{"formula": "trigonal Al2ScN3", "sg": "P3m1, no. 156", "case": "ε_[0001] = +1%, uniaxial", "xc": "PBE", "volume [Å³ per atom]": 12.0}
{"formula": "rhombohedral AlMg3N3", "sg": "R3m, no. 160", "xc": "r2SCANh", "volume [Å³ per atom]": 11.7}
{"formula": "Sc3Ge", "sg": "Pm-3m", "xc": "PBE", "volume [Å³ per atom]": 20.8}
{"formula": "cubic SnTiF6", "sg": "Fm-3m, no. 225", "xc": "r2SCAN", "volume [Å³ per atom]": 19.3}
{"formula": "AlB2-type LuB2", "sg": "P6/mmm", "xc": "PBEsol", "volume [Å³ per atom]": 10.9, "lab value": "volume 11.26 Å³/atom (diffraction)"}
{"formula": "hexagonal W2BSi", "sg": "P-6m2, no. 187", "xc": "PBEsol", "volume [Å³ per atom]": 12.9}
{"formula": "NiFe2O4", "sg": "Pmma", "xc": "r2SCAN", "volume [Å³ per atom]": 10.4}
{"formula": "PbFCl-type CaFCl", "case": "P = 6 GPa", "xc": "PET-OMAD-S+D3(BJ) (machine-learned potential)", "volume [Å³ per atom]": 14.9, "lab value": "CaFCl (P4/nmm) at ambient pressure: volume 17.23 Å³/atom (diffraction)"}
{"formula": "orthorhombic InTi3", "sg": "Imm2, no. 44", "xc": "PBEsol", "volume [Å³ per atom]": 17.6}
{"formula": "cubic SnPt2Hf", "sg": "Fm-3m, no. 225", "xc": "LDA", "volume [Å³ per atom]": 17.3}
{"formula": "zinc-blende GaAs", "sg": "F-43m", "case": "at 1 GPa", "xc": "r2SCAN", "volume [Å³ per atom]": 22.6, "lab value": "GaAs (F-43m) at ambient pressure: volume 22.59 Å³/atom (diffraction)"}
{"formula": "BiReO4", "sg": "Cmcm", "xc": "r2SCAN", "volume [Å³ per atom]": 13.3, "lab value": "volume 13.20 Å³/atom (diffraction)"}